DFT results

Q: What does r2SCAN+U give for BiMnIrO6 (space group P42nm)?
A: The bulk modulus is 155 GPa.

Task: estimate the r²SCAN result for ThMn4Al8 (space group I4/mmm).
Answer: bulk modulus 95 GPa

Q: What does r2SCAN+rVV10 give for Cu2InAlTe4 (space group I-42m)?
A: The bulk modulus is 56 GPa.

Q: What does r2SCAN+U give for Ba₂CeTaO₆ (space group C2/m)?
A: The bulk modulus is 134 GPa.

Q: What does r2SCAN+U give for Mn2In2O7 (space group Fd-3m)?
A: The bulk modulus is 219 GPa.
Measurements on it find a bulk modulus of 240 GPa (powder, high-pressure X-ray diffraction).

Task: estimate the r²SCAN result for Sc₂Ni₂₁B₆ (space group Fm-3m).
Answer: bulk modulus 230 GPa

Task: estimate the r²SCAN result for CsRaAs (space group F-43m).
Answer: bulk modulus 19 GPa

Task: estimate the r²SCAN result for Zr₅TiN₆ (space group C2/m).
Answer: bulk modulus 263 GPa

Q: What does r²SCAN give for V₄W₂Al₃ (space group P-1)?
A: The bulk modulus is 187 GPa.

Task: estimate the r²SCAN result for Ca2AlTiSi2O9F (space group P1).
Answer: bulk modulus 133 GPa

Q: What does r2SCAN+rVV10 give for Mg3As2 (space group Ia-3)?
A: The bulk modulus is 56 GPa.

Task: estimate the r2SCAN+rVV10 result for CuSbS₃ (space group Cc).
Answer: bulk modulus 29 GPa

Task: estimate the r²SCAN result for La₃CrRu₉Rh₂As₃₆ (space group P-3).
Answer: bulk modulus 132 GPa

Task: estimate the r²SCAN result for ZrCo₂GaAl₄ (space group I4/mmm).
Answer: bulk modulus 133 GPa

Q: What does r²SCAN give for Pr₂RuIrSi₂ (space group P-4m2)?
A: The bulk modulus is 85 GPa.

Task: estimate the r2SCAN+U result for Li₃MnF₆ (space group P1).
Answer: bulk modulus 60 GPa